Computed values

hybrid DFT (HSE06) run on ZrHfO4 [#65], Cr-for-Zr substitution (Cr_Zr) finished: trap level Et − Ev (−/2−) = 4.51 eV, trap depth Ec − Et (−/2−) = 0.80 eV
hybrid DFT (HSE06) run on Ba6Si2O [P21/c] finished: theoretical direct band gap = 0.33 eV, theoretical Eg (with SOC) = 0.32 eV, theoretical minimum direct band gap with spin-orbit coupling = 0.32 eV
hybrid DFT (HSE06) run on Ga2InN3 [#36], Mg-for-In substitution (Mg_In) finished: trap level Et − Ev (0/−) = 0.09 eV, trap depth Ec − Et (0/−) = 2.07 eV
DFT (r2SCAN) run on CuZrMg [#107] finished: PDOS(EF) of zirconium 4d orbitals per eV per atom of Zr = 1.37, PDOS(EF) of copper 3d orbitals per eV per atom of Cu = 0.14
DFT (r2SCAN) run on zircon VScO4, neutral vacancy on the vanadium sublattice (v_V), V-rich growth conditions finished: formation enthalpy = 13.5 eV
DFT (r2SCAN) run on Ti8FeCo2 [C2/m] finished: shortest Ti–Co bond length = 2.23 angstrom, shortest Ti–Fe bond length = 2.39 angstrom
DFT (PBEsol) run on Bi2Rh [#12] finished: mean atomic volume = 24 Å³ per atom; vs observed: Bi2Rh (P21/c): volume = 24.14 Å³/atom (diffraction)
DFT (r2SCAN) run on Co4YB4 [#86] finished: elastic tensor component C16 = 20.3 GPa